Formula; Space group; Functional; Remark; Result; expt.
Dy4Co3Ga16; P4/mmm; DFT (r2SCAN); -; "energy above the convex hull 0.0 meV atom⁻¹; DOS at EF 0.16 per eV per atom; bare Sommerfeld coefficient 9.0 mJ/(mol K²); ρ_calc 8.25 g/cm3"; -
YMg4Ag; P-62m; DFT (r2SCAN); -; "energy above the convex hull 0.0 meV atom⁻¹; cohesive energy Ec 2.47 eV per atom; DOS at EF 0.63 per eV per atom; bare Sommerfeld coefficient 8.88 mJ/(mol K²); ρ_calc 3.57 g/cm3"; -
Sc4YN5; Immm; DFT-PBEsol; -; "lowest Γ-point phonon frequency excluding acoustic modes (imaginary reported as negative) 154.7 cm⁻¹; average linear CTE at 300 K 8.431 10⁻⁶/K; heat-capacity-weighted average of the mode Grüneisen parameters at 300 K 1.867; heat capacity at 300 K under constant pressure 197.2 J/(mol K); third-law entropy at 298.15 K 169.2 J/(mol K)"; -
CoPtAgCu; Pmm2; PBEsol+DMFT; -; γ 92.28 mJ/(mol K²); -
xenotime yttrium phosphate (YPO4); -; DFT-PBEsol; -; "average linear CTE at 300 K 4.629 10⁻⁶/K; linear thermal expansivity normal to the c-axis at 300 K 4.349 10⁻⁶/K; linear expansion coefficient α∥c at 300 K 5.187 10⁻⁶/K; heat-capacity-weighted average of the mode Grüneisen parameters at 300 K 0.847; heat capacity at 300 K under constant pressure 100.62 J/(mol K); third-law entropy at 298.15 K 93.60 J/(mol K)"; linear thermal expansion coefficient 5.7 10⁻⁶/K (zircon, 298 to 1273 K, dilatometer), linear thermal expansion coefficient 5.4 10⁻⁶/K (xenotime, high-temperature XRD), linear thermal expansion coefficient 6 10⁻⁶/K (zircon, along c, 293 to 1293 K, high-temperature XRD), heat capacity 99.24 J/(mol K) (298.15 K, experimental value quoted from Gavrichev et al. 2010), standard entropy 93.84 J/(mol K) (298.15 K, experimental value quoted from Gavrichev et al. 2010)
Tl4Cu3Br10; I4/mmm; r²SCAN+rVV10; -; "energy above the convex hull 18 meV atom⁻¹; cohesive energy Ec 2.81 eV per atom; DOS at EF 0.37 per eV per atom; bare Sommerfeld coefficient 14.6 mJ/(mol K²); ρ_calc 6.50 g/cm3; E_form (SOC) -0.611 eV per atom"; -
Ag4NiAu; P4/mmm; PBEsol+DMFT; -; γ 9.930 mJ/(mol K²); -
Y2Ge; I212121; PET-OMat, harmonic, on a structure that the potential relaxed and DFT didn't; -; "MLIP ratio of the top to the bottom of the first phonon gap (1 if gapless) 1; ZPE (MLIP) 23.7 meV atom⁻¹; MLIP vibrational entropy S_vib at 298 K 117.6 J/(mol K)"; -
NaTlPb2Se4; P2/m; r²SCAN+rVV10; -; "energy above the convex hull 33 meV atom⁻¹; cohesive energy Ec 3.21 eV per atom; DOS at EF 0.32 per eV per atom; bare Sommerfeld coefficient 5.92 mJ/(mol K²); ρ_calc 7.48 g/cm3; E_form (SOC) -0.585 eV per atom"; -
WMoTe2Se2; P3m1; r²SCAN+rVV10; -; "constant-volume heat capacity (Cv, 50 K) 39.6 J/(mol K); constant-volume heat capacity (Cv, 100 K) 91.8 J/(mol K); constant-volume heat capacity (Cv, 200 K) 130.2 J/(mol K); constant-volume heat capacity (Cv, 298 K) 140.4 J/(mol K); constant-volume heat capacity (Cv, 600 K) 147.0 J/(mol K); constant-volume heat capacity (Cv, 1000 K) 148.8 J/(mol K)"; -
SrCa5V4O14; Amm2; PBEsol+DMFT; -; γ 28.87 mJ/(mol K²); -
Co2C; Pnnm; PBEsol+DMFT; -; γ 9.216 mJ/(mol K²); -
ZrPdSn; F-43m; DFT-PBEsol; -; "lowest Γ-point phonon frequency excluding acoustic modes (imaginary reported as negative) 176.5 cm⁻¹; average linear CTE at 300 K 7.774 10⁻⁶/K; heat-capacity-weighted average of the mode Grüneisen parameters at 300 K 1.645; heat capacity at 300 K under constant pressure 72.09 J/(mol K); third-law entropy at 298.15 K 102.21 J/(mol K)"; -
melt-quenched amorphous As32Sb31Te37 (at.%); -; r²SCAN+rVV10; a learned potential made the glass; "vibrational entropy at 300 K 5.60 k_B per atom; zero-point vibrational energy (ZPVE) 20.4 meV atom⁻¹"; -
SrAlON; Pca21; DFT (r2SCAN); -; "vibrational contribution to the entropy at 50 K 6.8 J/(mol K); vibrational contribution to the entropy at 100 K 22.0 J/(mol K); vibrational contribution to the entropy at 200 K 53.6 J/(mol K); vibrational contribution to the entropy at 298 K 80.0 J/(mol K); vibrational contribution to the entropy at 600 K 138.8 J/(mol K); vibrational contribution to the entropy at 1000 K 186.8 J/(mol K)"; -
GeSn2SiO8; Cmm2; DFT-PBEsol; -; "lowest Γ-point phonon frequency excluding acoustic modes (imaginary reported as negative) 131.8 cm⁻¹; average ε∞ 4.329; average linear CTE at 300 K 4.848 10⁻⁶/K; heat-capacity-weighted average of the mode Grüneisen parameters at 300 K 1.088; heat capacity at 300 K under constant pressure 211.9 J/(mol K); third-law entropy at 298.15 K 181.0 J/(mol K)"; -